Computed values

1. ordered CuGaSe1.5S0.5 [C2]: PET-OMAD-S (machine-learned potential) average linear CTE at 300 K 7.826 ×10⁻⁶ K⁻¹, Grüneisen parameter at 300 K 0.883, constant-pressure heat capacity at 300 K 94.04 J/(mol K), 298.15 K entropy 141.04 J/(mol K)
2. zircon-type hafnium(IV) silicate (HfSiO4): DFT (PBEsol) average linear CTE at 300 K 2.752 ×10⁻⁶ K⁻¹, Grüneisen parameter at 300 K 0.737, constant-pressure heat capacity at 300 K 100.98 J/(mol K), 298.15 K entropy 91.20 J/(mol K); vs lab value: linear thermal expansion coefficient 2.77 10⁻⁶/K (polycrystal, 298 K, high-temperature XRD)
3. wolframite-type scandium orthoniobate (ScNbO4) [P2/c]: PET-OMAD-S (machine-learned potential) average linear CTE at 300 K 4.161 ×10⁻⁶ K⁻¹, Grüneisen parameter at 300 K 0.744, constant-pressure heat capacity at 300 K 114.12 J/(mol K), 298.15 K entropy 105.96 J/(mol K)
4. Ca2MgNBi [P4/mmm]: DFT (PBEsol) average linear CTE at 300 K 13.77 ×10⁻⁶ K⁻¹, Grüneisen parameter at 300 K 1.468, constant-pressure heat capacity at 300 K 114.80 J/(mol K), 298.15 K entropy 150.50 J/(mol K)
5. magnesium germanium nitride (MgGeN2) [I-42d]: DFT (r2SCAN) average linear CTE at 300 K 3.839 ×10⁻⁶ K⁻¹, Grüneisen parameter at 300 K 0.765, constant-pressure heat capacity at 300 K 68.24 J/(mol K), 298.15 K entropy 56.36 J/(mol K)
6. YScV2O8 [I-4]: PET-OMAD-S (machine-learned potential) average linear CTE at 300 K 7.359 ×10⁻⁶ K⁻¹, Grüneisen parameter at 300 K 1.220, constant-pressure heat capacity at 300 K 224.8 J/(mol K), 298.15 K entropy 215.0 J/(mol K)
7. AlB2-type zirconium boride (ZrB2): PET-OMAD-S (machine-learned potential) average linear CTE at 300 K 5.997 ×10⁻⁶ K⁻¹, Grüneisen parameter at 300 K 1.447, constant-pressure heat capacity at 300 K 50.22 J/(mol K), 298.15 K entropy 38.22 J/(mol K); vs lab value: linear thermal expansion coefficient 6.8 10⁻⁶/K (coating material), heat capacity 48.2 J/(mol K) (C32, 298 K), standard entropy 35.94 J/(mol K) (298.15 K, adiabatic calorimetry)
8. Cu2InBS4 [I-4]: DFT (r2SCAN) average linear CTE at 300 K 9.573 ×10⁻⁶ K⁻¹, Grüneisen parameter at 300 K 1.290, constant-pressure heat capacity at 300 K 172.32 J/(mol K), 298.15 K entropy 218.64 J/(mol K)
9. calcite-type InBO3 [R-3c]: PET-OMAD-S (machine-learned potential) average linear CTE at 300 K 4.419 ×10⁻⁶ K⁻¹, Grüneisen parameter at 300 K 0.798, constant-pressure heat capacity at 300 K 81.45 J/(mol K), 298.15 K entropy 79.85 J/(mol K)
10. β-gallia (Ga2O3): DFT (r2SCAN) average linear CTE at 300 K 4.636 ×10⁻⁶ K⁻¹, Grüneisen parameter at 300 K 0.877, constant-pressure heat capacity at 300 K 91.70 J/(mol K), 298.15 K entropy 85.95 J/(mol K); vs lab value: linear thermal expansion coefficient 3.65 10⁻⁶/K (295 K, powder X-ray diffraction), heat capacity 91.8 J/(mol K) (298 K), standard entropy 84.78 J/(mol K) (298 K)
11. ordered GaAs0.5P0.5 [Cm]: DFT (PBEsol) average linear CTE at 300 K 4.972 ×10⁻⁶ K⁻¹, Grüneisen parameter at 300 K 0.649, constant-pressure heat capacity at 300 K 45.28 J/(mol K), 298.15 K entropy 59.84 J/(mol K); vs lab value: GaAs0.5P0.5 (alloy, F-43m): linear thermal expansion coefficient 5.91 10⁻⁶/K (lattice constant measurements)
12. InGaTe5 [I-4]: DFT (r2SCAN) average linear CTE at 300 K 13.44 ×10⁻⁶ K⁻¹, basal-plane linear expansion coefficient α⊥ at 300 K 15.06 ×10⁻⁶ K⁻¹, linear thermal expansivity along c at 300 K 10.21 ×10⁻⁶ K⁻¹, Grüneisen parameter at 300 K 0.582, constant-pressure heat capacity at 300 K 171.15 J/(mol K), 298.15 K entropy 320.95 J/(mol K)